DFT results

DFT-PBEsol predicts that InLiTe2 (space group P-3m1, trigonal) (-1.5% [11-20] uniaxial strain) has a cell volume per atom of 26.0 Å³ per atom.
As measured, CuHPO3·2H2O (P212121) has a volume of 9.20 Å³/atom (193 K, diffraction). DFT-r2SCAN gives CuHPO3·2H2O (space group P212121, orthorhombic) a cell volume per atom of 9.1 Å³ per atom.
In the lab, NW (P-6m2) shows a volume of 10.23 Å³/atom (diffraction). DFT-r2SCAN predicts that NW (space group P63mc, hexagonal) has a cell volume per atom of 11.8 Å³ per atom.
HSE12s gives IrMoO6Ru (space group P3m1, trigonal) (-0.5% equibiaxial strain in (0001)) a cell volume per atom of 9.3 Å³ per atom.